DFT results

compound & symmetry & system & method & result & measured \\
\hline
Fe2Co8Ni & C2/m, #12 & - & r2SCAN + spin-orbit coupling & orbital moments (spins along b, Ni) 0.040 μB & - \\
CaAl2O4 & P21/m, #11 & -1.2% [100] uniaxial strain & r2SCAN-L & volume 10.2 Å³ per atom & unstrained CaAl2O4 (P21/c): volume = 12.73 Å³/atom (diffraction) \\
Hg4ZnSe2Te3 & R3m, #160 & (11-20) facet, 6.6 Å thick film & DFT-HSE06 & calculated band gap 1.55 eV & - \\
Na2MgGeCl6 & R3, #146 & - & DFT-r2SCAN & distance to the next valence band 0.97 eV & - \\
SrZn12 & I4/mmm, #139 & (110) facet & DFT-r2SCAN & surface energy 0.91 J/m² & - \\
K2MnSi4O10 & P-1 & - & r2SCAN+U & hole mass (at 10° from [111]) 17 m_e; hole mass (at 19° from a) 29 m_e & - \\
ordered In0.5Al0.5N & Pna21, #33 & - & Boltzmann equation in the hybrid HSE06 & share of the lattice thermal conductivity that is tunnelling between modes at 300 K by the Boltzmann equation in HSE06 0.19 %; ratio of the best direction's lattice thermal conductivity to the worst's at 300 K by the Boltzmann equation in HSE06 1.07; lattice thermal conductivity in its worst direction at 300 K by the Boltzmann equation in HSE06 52.62 W/(m K); mean width of the phonons, as a share of their frequency, at 300 K by the Boltzmann equation in HSE06 0.40 %; mean lattice thermal conductivity in HSE06 at 300 K 54.9 W/(m K) & - \\
RbK2Br3 & P-3m1, #164 & using the RbK2I3 cell parameters & DFT-HSE06 & calculated band gap 4.98 eV & - \\
BaNi(PO4)2 & C2/m, #12 & - & r2SCAN+U & distance to the next valence band 0.01 eV & - \\
Na2VO3 & Pnma, #62 & - & Boltzmann equation in r2SCAN & share of the lattice thermal conductivity that is tunnelling between modes at 300 K by the Boltzmann equation in r2SCAN 18.66 %; mean width of the phonons, as a share of their frequency, in r2SCAN at 300 K 3.8 % & - \\
YTi2O5 & Pmmn, #59 & (021) facet, terminated by O (out of TiO) over O, Ti (out of TiO) and O & DFT-r2SCAN & work function 4.72 eV & - \\
NbS2Cl2 & C2/m, #12 & at 300 kelvin & r2SCAN+rVV10 & lattice thermal conductivity within one 100 nm grain (a) 4.8 W/(m K); lattice thermal conductivity within one 100 nm grain (b) 7.1 W/(m K); lattice thermal conductivity within one 100 nm grain (c) 1.2 W/(m K) & - \\